{"formula": "rhombohedral FrAmSe₂", "sg": "R3̄m", "xc": "DFT-HSE06", "calculated bandgap [eV]": 1.04}
{"formula": "monoclinic NaHSe", "sg": "C2", "xc": "WC", "calculated bandgap [eV]": 2.58}
{"formula": "VTe2", "sg": "R3m", "case": "sheet, 3 layers", "xc": "r2SCAN+D3(BJ)", "cleaving energy [J/m^2]": 0.42}
{"formula": "cubic TiRh₃", "sg": "Pm3̄m", "case": "germanium at the titanium position, 1-in-8 replacement", "xc": "DFT-r2SCAN", "energy of substitution [eV]": 1.60}
{"formula": "cubic Fe₃Al", "sg": "Fm3̄m", "case": "uniaxially strained by -2.4% along [111]", "xc": "HISS", "remark": "doubtful: the cells may be in different spin or electronic states, so their differences needn't come from the stated change", "cell volume per atom [Å3/atom]": 13.0}
{"formula": "LaNbMnGe2", "sg": "I-4m2", "xc": "DFT-r2SCAN", "density of states at the Fermi energy [per eV per atom]": 0.51}
{"formula": "monoclinic Ba₂CaWO₆", "sg": "C2/m", "xc": "CHGNet 0.3.0 (machine-learned potential)", "cell volume per atom [Å3/atom]": 15.5, "experiment": "Ba2CaWO6 (I4/m): volume = 14.76 Å³/atom (diffraction)"}
{"formula": "Y5Fe2Te2", "sg": "Cmcm", "xc": "r2SCAN+rVV10", "plasma frequency [eV]": 1.48, "Fermi-surface rms average of vF [×10⁵ m/s]": 2.38, "bulk resistivity × electron mean free path [×10⁻¹⁶ Ω m²]": 58.4, "smallest intraband plasma frequency [eV]": 0.66, "highest plasma frequency ωp in any direction [eV]": 2.23, "ρλ along the most favorable axis [×10⁻¹⁶ Ω m²]": 27.1}
{"formula": "orthorhombic SbP₂O₆", "sg": "Cmcm", "case": "Mössbauer signal from 121Sb nuclei", "xc": "DFT-r2SCAN", "isomer shift at Sb nuclei (InSb standard) [mm/s]": -8.33, "Sb quadrupole coupling constant [mm/s]": 28.77, "main component Vzz of the EFG tensor at Sb [×10²¹ V/m²]": -65.6, "EFG asymmetry parameter η at the Sb site": 0.24}
{"formula": "rhombohedral Rh₃Te₈", "sg": "R3̄", "xc": "PBEsol with spin–orbit coupling", "(1/ρ)(dρ/dT) at room temperature [% per K]": 0.35, "electrical resistivity at 77 K [μΩ-cm]": 13, "lowest 8 nm nanowire resistivity among the three axes at room temperature [μΩ-cm]": 86, "electronic mean free path λ at room temperature weighted by contribution to the current [nm]": 6.8, "τ_Drude (300 K) [fs]": 12, "electronic thermal conductivity κe at room temperature estimated using the Wiedemann-Franz law [W/mK]": 11}
{"formula": "orthorhombic MgScGaO₄", "sg": "Imma", "case": "lithium at the magnesium position, Δμ at the growth limit of lowest defect ΔHf", "xc": "r2SCAN with HSE06 band edges", "remark": "further charges may be stable", "defect formation energy at the valence band maximum (q = 0) [eV]": 1.69, "defect formation energy at the valence band maximum (q = -1) [eV]": 3.04}
{"formula": "luzonite-type In3GaAs4", "sg": "P-43m", "case": "Hg on In's site", "xc": "the study of a defect (r2SCAN+rVV10, against HSE06's band edges)", "formation energy of the defect with the Fermi level at mid-gap, under growth conditions that favour it [eV]": 0.77}